Fe2OF2 (C2/c)
functional: HSE06
calculated smallest direct gap: 2.80 eV

ZnTiO3 (P-1), +1% biaxial strain in the (001) plane
functional: HSE06+BSE
binding energy E_bind of the lowest momentum-direct exciton: 1.231 eV
E_X (lowest bright state): 4.139 eV
BSE refractive index at 589 nm: 2.057

AgC3O5N5 (P21/c)
functional: r²SCAN shifted to the HSE06 gap
calculated energy difference ΔE (absorption onset minus band gap): 0.09 eV
direct absorption onset at α = 10 μm⁻¹: 3.56 eV
direct optical absorption coefficient α at λ = 589 nm: 0.00 per μm
theoretical maximum power conversion efficiency of a 0.5 μm thick solar cell from direct absorption: 6.5 %

Sn(100) on Y2SiO5(001) (X2 oxyorthosilicate structure)
functional: r²SCAN+rVV10
vertical distance across the interface: 2.40 Å

monoclinic KTlO (C2/m)
functional: PBEsol
lattice constant a: 12.83 Å
lattice parameter b: 3.605 Å
lattice parameter c: 6.239 Å
ρ: 6.247 g/cm³
mean nearest-neighbour (NN) spacing: 2.448 Å
conventional unit cell angle β: 107.0 °
experimental value: a = 12.91, b = 3.625, c = 6.283 Å (on the paper's own axes)

Cd4TeSe3 (P-43m), neutral Cd vacancy, Cd-rich
functional: r²SCAN+rVV10
change in total magnetic moment: 0.0 μB

trigonal ordered LaNi2In0.5Ga0.5 (P-3m1)
functional: r2SCAN
mean Bader atomic volume of lanthanum: 23.0 Å³
mean Bader atomic volume of nickel: 16.8 Å³
mean Bader atomic volume of indium: 21.2 Å³
mean Bader atomic volume of gallium: 18.9 Å³

TlScF6 (R-3), at 20 GPa
functional: HSE06
softest optical mode frequency at q = 0 (negative if unstable): -26.51 1/cm

trigonal AgRuTeO6 (P-31c)
functional: r2SCAN
energy above the convex hull: 0.0 meV per atom
cohesive energy of the solid: 4.06 eV per atom
ρ: 6.15 g/cm³
formation energy with SOC: -0.887 eV per atom

tetragonal ordered PbZr0.25Ti0.75O3 (I4mm)
functional: r2SCAN
temperature derivative of thermal pressure in the a direction at 300 K: 3.1 MPa/K
∂P_b/∂T at constant strain at 300 K: 3.1 MPa/K
thermal pressure coefficient along the c axis at 300 K: 0.93 MPa/K

Ti4GaC3 MAX phase, (10-12) slab
functional: r2SCAN
γ_surf: 2.4 J m-2

monoclinic Mg2Ta2VO8 (C2/c)
functional: r²SCAN+U
energy above the convex hull: 12 meV per atom
ρ: 6.70 g/cm³
formation energy with SOC: -3.039 eV per atom